Computed values

the learned potential PET-MAD, at its own relaxed structure and not DFT's gives palladium silicide (space group Fm-3m, No. 225) a V0 (MLIP-relaxed structure) of 15.22 A^3/atom, a MLIP formation energy (MLIP-relaxed structures) of -0.658 eV per atom and a machine-learned force field energy above the hull of competing phases at MLFF-optimised geometries of 32 meV/atom. Measurements on Pd2Si (P-62m) find a formation enthalpy of -240.2 kJ/mol, or -0.8297 eV/atom. Measurements on Pd2Si (P-62m) find a volume of 13.94 Å³/atom (diffraction).